Calculated properties

Calculations on perovskite HoGaO3 with r²SCAN yield a m*_DOS (electrons) of 0.44 m0, a NC (300 K) of 7.3e+18 cm^-3 and a spacing of the two lowest CBs of 1.93 eV.

Calculations on the (110) face of silver zinc fluoride (Ag2Zn2F7) [Fd-3m] (top layer a half layer of AgZn, then 2 F) with r²SCAN yield a surface energy γ of 0.64 J m⁻².

Calculations on gold aluminum selenide (AuAlSe2) [Ibam] with r2SCAN+rVV10 yield a 44 component of the elastic stiffness tensor in Voigt notation of 14.5 GPa, a 55 component of the elastic stiffness tensor in Voigt notation of 19.2 GPa and a 66 component of the elastic stiffness tensor in Voigt notation of 17.1 GPa.

Calculations on rubidium uranium plutonium telluride (Rb4U3PuTe8) [R-3m] with r2SCAN+rVV10 yield a net magnetic moment μ of 0.88 Bohr magnetons per atom.

With r²SCAN, we obtain for Zr6InBi2 [P-62m] a mean Bader atomic volume of zirconium of 19.7 Å^3, a mean Bader atomic volume of indium of 28.0 Å^3 and a mean Bader atomic volume of bismuth of 33.6 Å^3.

With PBEsol, we obtain for the (110) surface of HfZrN2 [P4/mmm] a surface energy γ of 1.67 J m⁻².

Calculations on Ta-site Sb in glassy tantalum-oxygen (28.6 at.% Ta and 71.4 at.% O) with HSE06 (remark: this method failed its lab check; a learned potential made the glass) yield a σ[ε(+1/0)] over sites, level referenced to the VBM of 0.28 eV, a σ[ε(0/-1)] over sites, level referenced to the VBM of 0.36 eV, a σ[ε(-1/-2)] over sites, level referenced to the VBM of 0.60 eV and a σ[ε(0/-2)] over sites, level referenced to the VBM of 0.37 eV.

Calculations on Co2TiSi [Fm-3m] with r²SCAN yield an enthalpy of formation of -0.69 eV/atom. In experiments on it, the formation enthalpy is -245 kJ/mol, or -0.636 eV per atom (at 298 K, by direct synthesis calorimetry).